r²SCAN+rVV10 gives trigonal Y2SnI2 (yttrium tin iodide) (P-3m1) an iodine 5p occupation number per atom of 5.3 and a mean energy of the filled iodine 5p states measured from the valence band edge of -3.97 eV. r²SCAN+rVV10 gives rhombohedral La8As3PTe4 (R-3m) a DOS at EF with SOC of 0.43 per eV per atom. Eliashberg theory (on r²SCAN's linear response, with PBEsol's spin-orbit correction) gives hexagonal LiPtSb (lithium platinum antimonide) (P63/mmc) (spin-orbit: if heavy) a clean-limit coherence length (r2SCAN, with any SOC correction) of 213 nm, a r2SCAN Fermi-surface spread of the superconducting gap Δk, including any spin-orbit correction of 80 % and a λep⟨(ħω)²⟩ in r²SCAN, including any correction for spin–orbit coupling of 95 meV². r²SCAN+D3(BJ) gives monoclinic HfO2 a one-third of the trace of the high-frequency dielectric tensor of 4.541 and a static refractive index n(0) averaged over directions of 2.131. As measured, HfO2 (monoclinic, P21/c) has a refractive index of 1.88 (film, at 630 nm, sputtered 120 min, 410 nm thick, spectrophotometry). As measured, HfO2 (phase not stated) has an electronic permittivity of 4 (refractive index squared). EAM (force field) predicts that tetragonal Ni-Cu-Al compound NiCuAl2 (P4/mmm) has an elastic modulus C11 of 121.2 GPa, an elastic modulus C12 of 8.50 GPa, an elastic modulus C13 of 66.52 GPa, an elastic modulus C33 of 47.52 GPa and an elastic modulus C44 of 55.83 GPa. MS2 predicts that cubic AuCuSb (gold copper antimonide) (F-43m) has a formation energy of 0.0 eV/atom. DFT (r2SCAN) predicts that orthorhombic SnB2S4 (Cccm) (remark: has imaginary modes; without LO-TO splitting) has a top zone-centre optical mode of 780 cm-1. HSE06+D3 gives monoclinic C12H10O2 (P21/c) a volume of 10 Å³ per atom. Measurements on it find a volume of 10.25 Å³/atom (150 K, diffraction). DFT (PBEsol) predicts that trigonal In2Al6As7Sb (P3m1) has a volume of 25 Å³ per atom. hybrid DFT (HSE06) predicts that C on Al's site in alpha-Al2O3 (R-3c) has a free-to-bound emission linewidth at 300 K (hole capture in charge state 0) of 1.09 eV. DFT (PBEsol) predicts that orthorhombic Y2CoRu3P4 (yttrium cobalt ruthenium phosphide) (C222) (under biaxial strain of -1% in the (001) plane) has a lowest optical phonon frequency at Γ (imaginary shown as negative) of 114.7 cm-1. DFT (r2SCAN) gives MoIr (P4/mmm) an avg. Im ε_inter for λ from 800 to 2500 nm of 37. r²SCAN+U gives monoclinic YCoB5O10 (P21/c) a mean atoms-in-molecules (AIM) charge on Y of 2.34 e, a mean atoms-in-molecules (AIM) charge on Co of 1.46 e, a mean atoms-in-molecules (AIM) charge on B of 2.43 e and a mean atoms-in-molecules (AIM) charge on O of -1.60 e. PET-OMat-S (machine-learned potential) predicts that orthorhombic Ga2AlN2As (Imm2) has a K0 of 113 GPa. PBEsol on HSE06 bands+SOC gives holes in Föppl-structure Li2O2 (remark: At their thermal speed the carriers would travel less than 0.5 nm between collisions, so transport in bands, which the calculation assumes, doesn't hold) a highest phonon energy ħω_max of 100 meV. vdW-DF2 gives tetragonal LaCoPdSb2 (lanthanum cobalt palladium antimonide) (P4/nmm) a density of electronic states g(E) within roughly 0.2 eV on either side of the Fermi level of 0.531 states/eV per atom. DFT (r2SCAN) predicts that MgCo2Al3 (P4/mmm) has a volume of 14 Å³ per atom. rev-vdW-DF2 gives monoclinic In6TeSeF14 (Cm) an average bond length from Se to its 3 closest atoms of 2.619 Å and an average bond length from Te to its 3 closest atoms of 2.796 Å. r²SCAN with HSE06 band edges gives a Zr-for-Sc substitution (Zr(Sc)) in rhombohedral Y2ScInS6 (yttrium scandium indium sulfide) (R3) (in the growth environment that most promotes this defect) an E_f(q = +1, EF = E_VBM) of -1.80 eV and an E_f(q = 0, EF = E_VBM) of 0.71 eV. DFT (r2SCAN) gives La4Rh7Bi6 (Im-3m) a bare intraband plasma frequency ħω_p of 2.38 eV, a position of the lowest plasmon resonance of 13.74 eV, a solar absorptance of an opaque sample of 47 %, a visible light transmittance of a 10 nm film of 31 % and an avg. Im ε_inter for λ from 800 to 2500 nm of 37. DFT (r2SCAN) gives monoclinic Pt2RhSi (platinum rhodium silicide) (C2/m) a Pt 5d projected DOS at the Fermi level (states/eV per Pt atom) of 0.62, a Rh 4d projected DOS at the Fermi level (states/eV per Rh atom) of 1.38 and a Si 3p projected DOS at the Fermi level (states/eV per Si atom) of 0.10. DFT (r2SCAN) predicts that cubic Ni3Sb4O6F6 (I-43m) has an average on-site plus induced spin moment μs per Ni of 1.93 μ_B. DFT (r2SCAN) predicts that cubic Ba-Ca-Mg compound BaCa3Mg (Pm-3m) has a Ba 5d projected DOS at the Fermi level (states/eV per Ba atom) of 1.27 and a Ca 3d projected DOS at the Fermi level (states/eV per Ca atom) of 0.68. DFT (r2SCAN) gives trigonal Mg-Pt-Zn compound Mg3Pt2Zn4 (P-3m1) a computed band gap of 0.0 eV. r²SCAN+SOC gives MgAgAs-type TiPtGe (remark: The undoped crystal's own electrons and holes change the coefficient by 10 μV/K or more up to 10¹⁹ per cm³ at 900 K, and the second set's often at heavier doping and lower temperature too. Those values hang on the gap, and on giving electrons and holes the same relaxation time) a thermoelectric power of the undoped crystal at 600 K of -208 μV/K and a thermoelectric power of the undoped crystal at 900 K of -53 μV/K. r²SCAN+SOC gives tetragonal Ta3Ru5B2 (tantalum ruthenium boride) (P4/mbm) (remark: The undoped crystal's own electrons and holes change the coefficient by 10 μV/K or more up to 10²¹ per cm³ at 300 K, up to 10²¹ at 600 K and up to 10²¹ at 900 K, and the second set's often at heavier doping and lower temperature too. Those values, of which some even have their sign reversed, hang on the overlap, and on giving electrons and holes the same relaxation time. r2SCAN can close a real gap. HSE06 gives these bands no gap) a σaa/τ at zero doping and T = 300 K of 14 ×10¹⁸ per Ω m s, a σaa/τ at zero doping and T = 600 K of 15 ×10¹⁸ per Ω m s, a σaa/τ at zero doping and T = 900 K of 16 ×10¹⁸ per Ω m s, a σc/τ (undoped, 300 K) of 390 ×10¹⁸ per Ω m s, a σc/τ (undoped, 600 K) of 390 ×10¹⁸ per Ω m s and a σc/τ (undoped, 900 K) of 390 ×10¹⁸ per Ω m s. DFT (r2SCAN) gives tetragonal Hf-Nb-Mn compound HfNb4Mn5 (P4/mmm) a principal EFG component Vzz at the Hf site of -4.18 ×10²¹ V/m², an EFG asymmetry (Hf) of 0.00, a Hf quadrupolar coupling magnitude of 341 MHz and a highest Hf NQR frequency of 73.0 MHz. DFT (r2SCAN) gives rhombohedral CsTmO2 (cesium thulium oxide) (R-3m) a volume of 18 Å³ per atom. DFT (r2SCAN) predicts that full-Heusler Fe2TaAl (600 K) has a 100 × F_cubic/F_harmonic at classical thermal displacements of 12, a percent of heat-carrying phonon scattering due to four-phonon processes of 3 and an off-diagonal contribution to lattice thermal conductivity in percent of 1. DFT (r2SCAN) predicts that the (10-10) surface of MgZn7O8 (P3m1) (ending in Zn2O2 over MgZnO2, from the bulk band edges) has a surface ionization energy of 6.3 eV. r²SCAN+rVV10 predicts that Na3Ac2BiS6 (C2/m) has a bismuth 6s occupation number per atom of 2.0, a mean energy of the filled bismuth 6s states measured from the valence band edge of -9.22 eV, a bismuth 6p occupation number per atom of 2.1, an actinium 6d occupation number per atom of 1.8, an actinium 5f occupation number per atom of 0.5 and a mean energy of the filled actinium 5f states measured from the valence band edge of -2.38 eV. DFT (r2SCAN) predicts that rhombohedral Gd7O12 (gadolinium oxide) (R-3) has a C11 of 199 GPa, a C12 of 122 GPa, a C13 of 94.9 GPa, a C33 of 221 GPa, a C44 of 29.9 GPa and a C14 of 1.8 GPa.